CaV2O4 (P-1) was studied in r²SCAN+U, where its cell volume per atom equals 12 Å³/atom. Measurements on CaV2O4 (Pnma) find a volume of 10.54 Å³/atom (diffraction).
Within r²SCAN+U, Li6MnFe2O6 (C2/m) is found to have a spontaneous magnetization of 0.26 T.
Within r2SCAN, Co8Ge2B3 (Pmmn) is found to have a cell volume per atom of 10 Å³/atom.
Within r2SCAN, TiFe4Al3 (P4/mmm) is found to have a formation enthalpy of -0.2 eV per atom.
BaPt3Ga5 (Cmcm) was studied in r2SCAN, where its formation enthalpy equals -0.7 eV per atom.
Within r²SCAN+rVV10, Na2Ni3Ge5 (Ibam) is found to have a bulk elastic modulus of 89 GPa.
Holes in BaLaAuO3 (Cmcm) was studied in r²SCAN+SOC, where its absolute Seebeck coefficient S(T = 300 K) at doping level N = 1e+18 cm⁻³ equals 700 uV/K, its absolute Seebeck coefficient S(T = 300 K) at doping level N = 1e+19 cm⁻³ equals 502 uV/K, its absolute Seebeck coefficient S(T = 300 K) at doping level N = 1e+20 cm⁻³ equals 306 uV/K and its absolute Seebeck coefficient S(T = 300 K) at doping level N = 1e+21 cm⁻³ equals 124 uV/K.
Rb4AgAuAs2 (C2/m) was studied in r²SCAN+rVV10, where its cell volume per atom equals 32 Å³/atom.
Within HSE06, Ba3Fe2HfO9 (P-3m1) is found to have a calculated energy gap of 0.0 eV.
Within HSE06+D3, demicheleite-(Cl) (bismuth sulfochloride) is found to have a calculated minimum direct band gap of 2.59 eV. Measurements on it find a band gap of 1.9 eV (powder).
Cu6SnSi (Pmm2) was studied in r2SCAN, where its Sn-site Vzz equals 2.40 ×10²¹ V/m², its Sn quadrupolar asymmetry parameter ηQ equals 0.02, its Si-site Vzz equals 1.41 ×10²¹ V/m² and its Si quadrupolar asymmetry parameter ηQ equals 0.84.
Cs2TlGaCl6 (Fm-3m) was studied in SCAN, where its calculated minimum direct energy gap equals 3.395 eV.
TlAgSe (Pnma) was studied in r2SCAN, where its K/G equals 3.45, its longitudinal elastic wave velocity (vl) equals 2.67 km s⁻¹, its transverse acoustic velocity equals 1.22 km s⁻¹, its mean sound speed equals 1.38 km s⁻¹, its Debye temperature TD equals 141 K and its κ_min equals 0.34 W/m·K.
Within r²SCAN+rVV10 with HSE06 band edges, Br_Se in 1T-hafnium diselenide (in the growth that favours it most) (remark: further charges may be stable) is found to have a formation energy ΔEf with the Fermi level at the center of the bandgap of -0.37 eV.
Within r²SCAN+rVV10, Ca5Sb3F (I4/mcm) is found to have an avg. Bader vol. (Ca) of 15.2 Å³, an avg. Bader vol. (Sb) of 51.7 Å³ and an avg. Bader vol. (F) of 15.5 Å³.
Within HSE06, Cd3HgS3Se (P4/mmm) is found to have an average DOS within approximately ±0.2 eV of the Fermi level of 0.064 states/eV per atom.
Within r2SCAN, LaRhGa4 (Cmcm) is found to have a La-site Vzz of 6.90 ×10²¹ V/m², a La quadrupolar asymmetry parameter ηQ of 0.56, a La quadrupolar coupling magnitude of 34.4 MHz, a highest pure quadrupole resonance frequency of lanthanum of 7.13 MHz, a Rh-site Vzz of 3.13 ×10²¹ V/m² and a Rh quadrupolar asymmetry parameter ηQ of 0.12.
CuFeSc2O6 (P2/m) was studied in r²SCAN+U, where its calculated energy gap equals 0.9 eV.
Within r²SCAN shifted to the HSE06 gap, Ra4SrH10 (R-3m) is found to have a calculated absorption onset energy minus bandgap of 0.84 eV, an absorption threshold for vertical transitions at α = 10 μm⁻¹ of 4.00 eV, a direct absorption coefficient at 589 nm of 0.00 per μm and an ideal PCE at 0.5 μm absorber thickness (direct transitions only) of 3.9 %.
Within r2SCAN, Cs2RbPa2O7 (I4/mmm) is found to have an avg. Bader vol. (Cs) of 34.3 Å³, an avg. Bader vol. (Rb) of 22.8 Å³, an avg. Bader vol. (Pa) of 15.5 Å³ and an avg. Bader vol. (O) of 15.7 Å³.
Within r2SCAN, Pt3Cu4 (R3) is found to have an ε′(633 nm) of -9.3 and an imaginary relative permittivity (2nk) at 633 nm of 23.
HgVCl3 (P-1) was studied in r²SCAN+U+rVV10, where its unscreened plasma frequency equals 2.35 eV, its root-mean-square Fermi velocity equals 3.45 ×10⁵ m/s, its ρλ equals 54.0 ×10⁻¹⁶ Ω m², its minimum plasma frequency equals 0.31 eV, its max. plasma freq. equals 4.01 eV and its product of bulk resistivity and mean free path (ρ0λ) along the optimal axis equals 20.7 ×10⁻¹⁶ Ω m².
Within r2SCAN, Nb3Rh4In (Pmma) is found to have an interband contribution to ε2 at 0.5 eV of 109, an interband contribution to ε2 at 0.75 eV of 77, an interband contribution to ε2 at 1 eV of 58, an interband contribution to ε2 at 1.25 eV of 43, an interband contribution to ε2 at 1.5 eV of 33 and an interband contribution to ε2 at 2 eV of 27.
Within r2SCAN, NaMg3AlMo5O20 (P-1) is found to have a stiffness matrix element C24 of 3.4 GPa, a stiffness matrix element C25 of -0.7 GPa, a stiffness matrix element C26 of 9.2 GPa, a stiffness matrix element C34 of -9.2 GPa, a stiffness matrix element C35 of -3.3 GPa and a stiffness matrix element C36 of 0.5 GPa.
Within HSE06, Li2CuTaSe4 (P-42m) is found to have a calculated minimum direct band gap of 3.23 eV, a calculated band gap with SOC of 2.84 eV, a theoretical density of 4.21 g/cm³ and an energy relative to competing phases of 0 meV atom⁻¹.
Within HSE06, Sr3PN (Pm-3m) is found to have a calculated energy gap of 1.3 eV.
Within HSE06, tetragonal thallium indium ditelluride (I4/mcm) is found to have a calculated minimum direct band gap of 1.08 eV.
CsLiNpBr6 (P-31c) was studied in r²SCAN+U, where its avg. Bader vol. (Cs) equals 40.2 Å³, its avg. Bader vol. (Li) equals 4.0 Å³, its avg. Bader vol. (Np) equals 19.6 Å³ and its avg. Bader vol. (Br) equals 41.9 Å³.
CsMnSbCl6 (P312) was studied in HSE06, where its calculated energy gap equals 4.3 eV.
thallium pentaphosphide (Pmc21) was studied in r2SCAN, where its modulus of elasticity in shear equals 14 GPa and its Young modulus equals 36 GPa.
SrCaBiF2 (I4mm) was studied in r2SCAN, where its calculated energy gap equals 0.0 eV.
Within r2SCAN, the (100) surface of Ta3Ru5B2 (P4/mbm) (ending in Ta over Ru and, on the other side, ending in B over Ru) is found to have an average surface energy of 3.12 J/m2 and a tensile surface stress averaged over both faces and all in-plane directions of 1.9 N/m.